Computed values

Crystal & Symmetry & System & Functional & V/N [Å^3/atom] & experiment \\
\hline
wurtzite BeO & - & +1% biaxial strain in the (10-10) plane & WC & 7.0 & unstrained BeO (P63mc): volume = 6.90 Å³/atom (diffraction) \\
rhombohedral radium palladium chloride RaPdCl₆ & #166 & - & r2SCAN+rVV10 & 25.7 & - \\
orthorhombic BCU & #63 & - & PET-OMat-S (machine-learned potential) & 11.8 & - \\
monoclinic F₂HgIRb & #11 & - & r2SCAN+rVV10 & 26.9 & - \\
orthorhombic O₂Te & #19 & - & r2SCAN+rVV10 & 15.1 & volume = 15.23 Å³/atom (diffraction) \\
trigonal zinc aluminum arsenide ZnAl₅As₆ & #157 & - & r2SCAN & 22.8 & - \\
orthorhombic intermetallic Ho₅PdBi₂ & #62 & - & r2SCAN+rVV10 & 27.1 & - \\
monoclinic Br₂CeO & #11 & - & r2SCAN+rVV10 & 24.7 & - \\
tetragonal cesium palladium selenide Cs₂PdSe₈ & #142 & - & rVV10 & 33.6 & - \\
trigonal lanthanum copper antimonide LaCu₃Sb₂ & #164 & - & PET-OMat-S (machine-learned potential) & 20.4 & - \\
rhombohedral lead tin oxide Pb₃SnO₆ & #148 & - & MACE-MPA-0 (machine-learned potential) & 15.1 & - \\
monoclinic As₃LiO₈ & #12 & - & r2SCAN+rVV10 & 11.0 & - \\